First-principles data

Crystal	Space group	Case	Theory	Remark	Result	expt.
Ra2CoMoO6	Fm-3m	-	PBEsol+DMFT at 600 K	-	share of the density of states projected onto magnetic ions at the poorer gap edge in dynamical mean-field theory (0 if there is no gap or a wide band sets it) 3 %; mean long-time local moment on cobalt in dynamical mean-field theory 2.9 Bohr magnetons	-
SnPb3Te4	Pm-3m	-	PBE	-	heat of formation -0.38 eV/atom	-
Ta5WNb2C6	Pm	-	PBEsol	-	heat of formation -0.52 eV/atom	-
α-SnS	Pnma	-	rev-vdW-DF2	-	cell volume per atom 24.6 A^3/atom	volume 24.31 Å³/atom (diffraction)
copper tungsten selenide	I-42m	-	HSE06+D3	-	cell volume per atom 22.3 A^3/atom	-
(AsCl3)2(Cl2)2(Br2Cl2)	P-1	-	PBE+D3	-	heat of formation -0.45 eV/atom	-
YLuO3	P3m1	-	PBEsol	-	C33 192.2 GPa; C44 91.64 GPa; Poisson's ratio (Voigt–Reuss–Hill average) 0.358; longitudinal wave speed cL in a polycrystal 5.270 km s⁻¹; polycrystalline transverse sound velocity 2.480 km s⁻¹; Debye temperature from elastic wave velocities 356.0 K	-
Ga4SbP3	P-43m	-	PBEsol	-	longitudinal wave speed cL in a polycrystal 5.362 km s⁻¹; polycrystalline transverse sound velocity 3.117 km s⁻¹; Debye temperature from elastic wave velocities 367.3 K	-
TaCBr	Pmmn	-	HSE06	-	calculated band gap Eg 0.00 eV	-
CsInMo2O8	R-3	-	HSE06	-	calculated band gap Eg 5.47 eV	-
RbBiFe2O5	Pbcn	-	r2SCAN+rVV10	-	cell volume per atom 15.2 A^3/atom	-
ScZr3N4	Pm-3m	-	isotropic Eliashberg theory in PBEsol	-	isotropic Eliashberg Tc 3.1 K	-
zinc-blende aluminum arsenide	-	-1% axial strain in the [111] direction	HSE06@PBE	-	calculated band gap Eg 2.02 eV	unstrained AlAs (zincblende, F-43m): band gap 2.13 eV (300 K, indirect)
VSI	P2_1/m	-	r2SCAN+rVV10	-	calculated smallest direct gap 0.06 eV	-
Zr2HfCN2	I4/mmm	-	r2SCAN	-	in-plane ρλ product 9.034 10⁻¹⁶ Ω m²; c-axis resistivity–mean free path product 13.72 10⁻¹⁶ Ω m²; Poisson's ratio (Voigt–Reuss–Hill average) 0.212; longitudinal wave speed cL in a polycrystal 7.434 km s⁻¹; polycrystalline transverse sound velocity 4.492 km s⁻¹; Debye temperature from elastic wave velocities 641.9 K	-
Cu2MnBr6	C2/m	-	r2SCAN+U+rVV10	the magnetic order is undecided	net magnetic moment μ 0.33 μ_B/atom	-
Ge5C3	P-43m	-	B3LYP	-	calculated band gap Eg 0.54 eV	-
ferrous sulfate	Cmcm	-	PBEsol	-	net magnetic moment μ 0.00 μ_B/atom	-
Mg6Ir7Al16	Fm-3m	-	r2SCAN	-	net magnetic moment μ 0.00 μ_B/atom	-
PdPt3Al2	P2_1/m	without spin polarization	PBE	-	D_calc 13.88 g/cm3; cohesive energy 5.38 eV/atom; total density of states (TDOS) at EF 0.38 per eV per atom	-
Ca2Mn2NiAs3	P63/mmc	-	r2SCAN	-	cell volume per atom 20.5 A^3/atom	-
Cu5Te2Br	P2_12_12_1	-	r2SCAN	-	heat of formation -0.09 eV/atom	-
Fe2MoO6	I4/mmm	-	PBE	-	D_calc 1.89 g/cm3; cohesive energy 5.45 eV/atom	-
Na2IBr	P4/mmm	-	TPSS	-	mixing enthalpy with respect to Fm-3m NaI and Fm-3m NaBr 20.67 meV/atom	-
SrRh3Pb2	P6mm	-	r2SCAN	-	D_calc 10.36 g/cm3; energy above the convex hull of competing phases 4 meV/atom; cohesive energy 4.28 eV/atom; total density of states (TDOS) at EF 0.47 per eV per atom	-
SrGaSiH	P3m1	biaxial ε∥ = +2.4%, (0001) plane	PBEsol	-	G_VRH 42.14 GPa; polycrystalline Young's modulus (Hill) 97.28 GPa; C11 131.5 GPa; C12 23.53 GPa; C13 20.85 GPa	-
α-iodic acid (HIO3)	-	-	HSE06 with spin-orbit coupling	-	HSE06 VBM valley splitting 46 meV	-
Rb4(O2)3	Fdd2	-	r2SCAN	-	cell volume per atom 20.0 A^3/atom	Rb4(O2)3 (I-43d): volume 20.03 Å³/atom (diffraction)
sodium thioantimonite	P2_13	-	r2SCAN	-	cell volume per atom 23.2 A^3/atom	-
K2Tl8Se5	C2	-	HSE06	-	calculated band gap Eg 0.45 eV	-
CsScGeCl6	F-43m	-	r2SCAN+rVV10	-	cell volume per atom 29.9 A^3/atom	-
CuZnO2	-	slab model of the (110) surface, ~8 Å slab cut parallel to {110} of the tetragonal parent structure, with Pb occupying the outermost Cu sites	LDA	-	largest on-site spin moment 0.479 Bohr magnetons	-